Computed values

Compound & Space group & System & measured & Theory & Remark & Result \\
\hline
O$_{6}$TiV$_{2}$ & Cm & - & - & r2SCAN+U and HSE06 & - & effective e$_{33}$ along the optimum direction 2.00 C/m²; longitudinal d$_{max}$ 8.6 pC/N; highest piezoelectric d constant for shear deformation 12.8 pC/N; hydrostatic charge coefficient d$_{h}$ (absolute value) 8.1 pC/N; maximum longitudinal piezoelectric voltage coefficient 43.5 mV m/N; square of the maximum thickness-mode electromechanical coupling factor 5.1 % \\
CuMn$_{2}$O$_{5}$ & C2/c & - & - & r2SCAN+U+rVV10 & - & E$_{f}$ -1.51 eV atom⁻¹ \\
As$_{4}$CdSi$_{2}$Zn & I-4 & substitutional Au impurity at the Zn site (Au$_{Zn}$), site fraction 1/8 & - & hybrid DFT (HSE06) & - & energy of substitution 1.43 eV \\
C$_{3}$P$_{3}$Sc$_{2}$Ta$_{4}$ & C2/c & - & - & DFT (r2SCAN) & - & principal component of the electric field gradient at the scandium site -1.60 ×10²¹ V/m²; EFG asymmetry parameter η at the Sc site 0.43; absolute value of the nuclear quadrupole coupling constant of scandium 8.51 MHz; Sc NQR frequency ν$_{NQR}$ (highest line) 1.79 MHz \\
Ag$_{2}$LaO$_{4}$ & C2/c & absolute temperature 300 K & - & DFT (r2SCAN) & - & lattice component of thermal conductivity (κ$_{l}$) 11 W/(m K); isotopically pure lattice thermal conductivity 11 W/(m K); lattice thermal conductivity of a polycrystal with 100 nm grains 6.3 W/(m K); lattice heat diffusivity 4.2 mm²/s; isochoric volumetric heat capacity 2.51 MJ/(m³ K); anharmonic phonon line width in % of frequency (heat-capacity-weighted average) 1.3 \\
Ag$_{2}$C$_{2}$N$_{2}$OS & Pm & - & - & r2SCAN+D3(BJ) & - & volume per atom 16.4 Å3/atom \\
La2Ru12As7 & P-6 & - & - & DFT (r2SCAN) & - & 4s orbital population per As atom (occupied states) 1.5; occupied As 4s band centre relative to E$_{F}$ -12.29 eV; 4p orbital population per As atom (occupied states) 3.3; occupied As 4p band centre relative to E$_{F}$ -4.89 eV \\
L12 Pd3Sn & Pm-3m & +1.5% biaxial strain in the (111) plane & - & DFT (LDA) & - & E$_{strain}$ 6.617 meV/atom; average of the two in-plane principal stresses (tension taken as positive) 4.458 GPa \\
Hf2BAs & Cmcm & - & - & r2SCAN+SOC & - & volume per atom 16.3 Å3/atom \\
BrCuHgSe & Pmma & Cu vacancy (V$_{Cu}$) & - & hybrid DFT (HSE06) & further charges may be stable & acceptor level (0/-) above E$_{v}$ 0.11 eV; acceptor level (0/-) below E$_{c}$ 1.71 eV \\
Br$_{4}$CuGa & P-42c & - & - & r2SCAN+rVV10 & - & magnetic moment per atom 0.00 μB per atom \\
Pd$_{4}$ScSn$_{2}$Y & R-3m & - & - & DFT (r2SCAN) & - & density of states at the Fermi level with spin-orbit coupling 0.46 per eV per atom \\
Ba$_{4}$S$_{3}$Se & P2/m & absolute temperature 600 K & - & r2SCAN+rVV10 & - & median mean free path of heat carriers 16 nm; median group velocity v$_{g}$ of the heat carriers 2.1 km/s; median lifetime of the phonons responsible for heat conduction 6.8 ps \\
Se$_{8}$TlV$_{5}$ & Cm & - & - & DFT (r2SCAN) & - & B$_{0}$ 56 GPa \\
tricalcium aluminate & I4/mmm & - & - & rigid-ion Morse (force field) & - & softest optical mode frequency at q = 0 (negative if unstable) 112.2 cm^-1 \\
barium magnesium fluoride & Cmc2$_{1}$ & - & volume 14.53 Å³/atom (250 K, diffraction) & DFT (r2SCAN) & - & volume per atom 14.5 Å3/atom \\